YInGa2Br6 [R3, No. 146] by HSE06 → calculated band-gap energy 3.60 eV
Ir5GaAl4 [P4/mmm], neutral Ga-on-Ir antisite (site 1 of 3), 40-atom cell by rMS-RPBEl → density of states N(E) averaged over approximately E_F ± 0.4 eV 0.375 states/eV per atom
VMn6Ga3 [P21/m, No. 11] by r2SCAN → nearest-neighbour V–Mn distance 2.58 Å, nearest-neighbour Mn–Ga distance 2.59 Å, first-neighbor distance r(Mn–Mn) 2.63 Å
a-Sr0.9Tb0.1O1.05 deposited on gallium nitride by r²SCAN with hybrid band edges (remark: a learned potential made the glass; this method failed a lab check: barrier for electrons; 4f levels left out) → conduction band offset (Sr0.9Tb0.1O1.05 relative to GaN) 1.128 eV
BiMnS2Br [C2/m, No. 12], at a temperature of 300 K by r2SCAN → median v_g (heat carriers, lowest-κ direction) 1.2 km s⁻¹, median phonon scattering time for heat-carrying modes in the direction of poorest heat conduction 16 ps
CsLiPbCl6 [P312, No. 149] by r²SCAN+rVV10 → mean Bader basin volume V_Bader of Cs 38.8 Å3, mean Bader basin volume V_Bader of Li 3.6 Å3, mean Bader basin volume V_Bader of Pb 16.4 Å3, mean Bader basin volume V_Bader of Cl 33.2 Å3
Fm-3m TaC(100) on Pm-3m VIr3(110) by r²SCAN+rVV10 → W_sep 3.77 J/m^2, shortest interfacial contact distance 2.11 Å, junction contact potential -1.01 eV
Ba2Pd6CuP [R-3m, No. 166], (11-20) facet, 10.2 Å thick film by PBEsol → WF 3.80 eV
AcBiSnO6 [P-31c, No. 163] by r2SCAN → second-order elastic constant C11 217 GPa, second-order elastic constant C12 113 GPa, second-order elastic constant C13 83.0 GPa, second-order elastic constant C33 142 GPa, second-order elastic constant C44 54.5 GPa, second-order elastic constant C15 20.6 GPa
Eu3VO6 [Cmc21, No. 36] by r2SCAN → number of electrons in occupied 5d states per Eu atom 1.0, occupied Eu 5d band center relative to the Fermi level -4.76 eV, number of electrons in occupied 4f states per Eu atom 6.6, occupied Eu 4f band center relative to the Fermi level -0.58 eV, number of electrons in occupied 3d states per V atom 3.0, occupied V 3d band center relative to the Fermi level -6.28 eV
copper ditelluride [Pa-3, No. 205] by r2SCAN → wavenumber shift per unit pressure of the highest-lying mode -1.2 cm-1/GPa, −d ln ω_max/d ln V -0.40, minimum Grüneisen coefficient of vibrational modes with wavenumbers of at least 50 cm-1 -0.4, bulk modulus (K) 54 GPa
Ag2HgSiTe2Se2 [P1, No. 1], NSP calculation by HSEsol → E_form -0.26 eV atom⁻¹
MnFe [Pmmn, No. 59] by r2SCAN → second-order elastic constant C11 163 GPa, second-order elastic constant C12 115 GPa, second-order elastic constant C13 71.4 GPa, second-order elastic constant C22 254 GPa, second-order elastic constant C23 15.6 GPa, second-order elastic constant C33 262 GPa
La3NiPd2Sn3 [P-62m, No. 189] by PBEsol+SOC → TCR at 300 K 0.35 % per K, volume resistivity at 77 K 8.6 uOhm cm, resistivity of a 8 nm nanowire along the most favorable of the three axes at 300 K 35 uOhm cm, current-weighted carrier mean free path ℓ (300 K) 13 nm, Drude relaxation time at 300 K 29 fs, electronic thermal conductivity LσT at 300 K (Wiedemann–Franz) 17 W/(m·K)
Y2Rh5ZnB2 [P4/mbm, No. 127] by r2SCAN → reflectivity for light of wavelength 450 nm 46 %, reflectivity for light of wavelength 550 nm 49 %, reflectivity for light of wavelength 633 nm 51 %, reflectivity for light of wavelength 650 nm 51 %
indium gallium zinc oxide [P2/m, No. 10], Va_O–Va_O, ordered mixed crystal by r2SCAN (remark: v_O–v_O(+4) may not be converged) → E_b (> 0 is attractive) for (Va_O-Va_O)^4+ formed from Va_O^2+ + Va_O^2+ -0.55 eV
Ag7Zn2Al2 [Imm2, No. 44] by r2SCAN → E_form -0.01 eV atom⁻¹
TmAgSi [P-62m, No. 189], electron carriers by HSE06 → Seebeck coefficient at 600 K and a carrier concentration of 1e+18 cm⁻³ -17 μV/K, Seebeck coefficient at 600 K and a carrier concentration of 1e+19 cm⁻³ -18 μV/K, Seebeck coefficient at 600 K and a carrier concentration of 1e+20 cm⁻³ -22 μV/K, Seebeck coefficient at 600 K and a carrier concentration of 1e+21 cm⁻³ -30 μV/K
ordered GaSe0.75S0.25 [P63mc, No. 186], uniaxial [1-100] strain of +2.4% by MACE-MPA-0+D3(BJ) (machine-learned potential) → V/N 24.4 Å³ per atom
PdCu2Zn2 [Immm, No. 71] by r2SCAN → absorptive part of the interband relative permittivity at 3 eV 9.2, absorptive part of the interband relative permittivity at 5 eV 6.6
BaCF [C2/m, No. 12] by DD-RSH-CAM → calculated direct gap E_g,dir 6.765 eV
Be3HgTe4 [P-43m] by SCAN+rVV10 → calculated band-gap energy 1.05 eV
CoH4C6O3 [P-1] by HSE06 → calculated band-gap energy 4.24 eV
Y3In5O12 [Ia-3d, No. 230] by r²SCANh → V/N 13.6 Å³ per atom
TaRhRu [P63/mmc, No. 194] by HSE06 → frequency of the lowest Γ-point optical mode (negative values denote imaginary frequencies) 74.45 cm⁻¹
hafnon (hafnium(IV) silicate), Va_Hf center by r²SCAN with HSE06 band edges → unpaired electron count at charge -3 1, unpaired electron count at charge -4 0.00
Th2TlH4 [I4/mcm, No. 140] by r2SCAN → DOS(E_F) 0.19 per eV per atom
P63/mmc Ti(10-10) on I4/mcm BaTe2(100) by r²SCAN+rVV10 → shortest interfacial contact distance 2.62 Å, interface dipole 0.0672 eV
KLaTe2 [R-3m] by r²SCAN+rVV10 → V/N 38.4 Å³ per atom [measured: volume = 38.36 Å³/atom (diffraction)]
amorphous (ZrO2)0.461(HfO2)0.416(La2O3)0.124 by r²SCAN+rVV10 (remark: a learned potential made the glass; this method failed its lab check; its conductivities tend to be low) → Allen–Feldman thermal conductivity κ_AF at 300 K 0.819 W/(m·K), thermal diffusivity a (T = 300 K) 0.342 mm²/s
C2H8NNaO6P2 [P-1, No. 2], Cl_O center, 2i site at (0.24, 0.47, 0.63) by r²SCAN+rVV10 with HSE06 band edges → zero-phonon energy for hole capture at a centre of charge -1 4.10 eV, Franck-Condon shift d_FC for capture of a hole by a center of charge -1 1.75 eV, mean phonon energy ħω for hole capture at q = -1 87 meV, classical barrier for nonradiative hole capture in charge state -1 0.79 eV, emission peak energy for radiative hole capture in charge state -1 2.35 eV, emission linewidth at 300 K for hole capture by the -1 charge state 0.95 eV
cubic zinc thioindate, Va_Zn center, Δμ at the growth limit of lowest defect ΔH_f by r²SCAN with HSE06 band edges (remark: further charges may be stable) → formation energy at the VBM for charge state +4 -1.75 eV, formation energy at the VBM for charge state +2 -0.13 eV, formation energy at the VBM for charge state +1 1.23 eV, formation energy at the VBM for charge state 0 2.35 eV, formation energy at the VBM for charge state -2 3.46 eV